hybrid DFT (HSE06) predicts that AgTi<sub>4</sub>Se<sub>8</sub> (F-43m) has a magnitude of the largest Ti magnetic moment within atomic spheres of 0.25 μ_B.
hybrid DFT (HSE06) gives trititanium pentoxide (Cmc2<sub>1</sub>) a magnitude of the largest Ti magnetic moment within atomic spheres of 0.66 μ_B.
hybrid DFT (HSE06) predicts that SrPaMo<sub>2</sub>O<sub>8</sub> (I-4) has a magnitude of the largest Mo magnetic moment within atomic spheres of 0.96 μ_B and a magnitude of the largest Pa magnetic moment within atomic spheres of 0.15 μ_B.
hybrid DFT (HSE06) gives Fr<sub>2</sub>Cu<sub>3</sub>CoF<sub>12</sub> (C2/m) a magnitude of the largest Co magnetic moment within atomic spheres of 3.14 μ_B, a magnitude of the largest Cu magnetic moment within atomic spheres of 1.08 μ_B and a magnitude of the largest F magnetic moment within atomic spheres of 0.15 μ_B.
hybrid DFT (HSE06) gives double perovskite MoCoBa₂O₆ a magnitude of the largest Co magnetic moment within atomic spheres of 2.66 μ_B. Experiment gives it an ordered moment of 2 μB (for Co, 4 K, neutron diffraction).
hybrid DFT (HSE06) predicts that CaV<sub>5</sub>O<sub>7</sub> (P2<sub>1</sub>/c) has a magnitude of the largest V magnetic moment within atomic spheres of 2.12 μ_B.
hybrid DFT (HSE06) gives Cs<sub>2</sub>AgCrCl<sub>6</sub> (P-3m1) a magnitude of the largest Cr magnetic moment within atomic spheres of 2.79 μ_B.
hybrid DFT (HSE06) gives NiSnBr<sub>6</sub> (P-31c) a magnitude of the largest Ni magnetic moment within atomic spheres of 1.64 μ_B.